Compound	Space group	Case	Functional	Average volume per atom [Å3/atom]	experimental value
Li2MgH4	No. 55	-	r²SCAN+rVV10	9.3	-
BaPt6B4	P-3m1	-	r2SCAN meta-GGA	16.0	-
CoAl	R-3m	-	DFT (PBE)	11.7	-
InI	Cmcm	-	PET-OMAD-S (machine-learned potential)	34.5	volume 37.20 Å³/atom (diffraction)
SrSnGe2	No. 123	-	DFT (PBEsol)	23.3	-
MgCrSi2O6	No. 15	-	r²SCAN+U+rVV10	10.4	-
La2OsIr3Si4	No. 21	-	DFT (PBE)	17.9	-
PaO2I	Cmcm	-	r²SCAN+rVV10	23.6	-
CsCl-type RbI	No. 221	-	PET-OMAD-S (machine-learned potential)	41.2	RbI (Fm-3m): volume 49.21 Å³/atom (diffraction)
PtCu	No. 187	-	r2SCAN meta-GGA	13.7	-
B1 PbTe	-	+1.5% (001) biaxial strain	PET-OMat-S (machine-learned potential)	36.4	unstrained PbTe (Fm-3m): volume 33.61 Å³/atom (298 K, diffraction)
Hg4SO4	Fddd	no spin	r2SCAN meta-GGA	19.9	-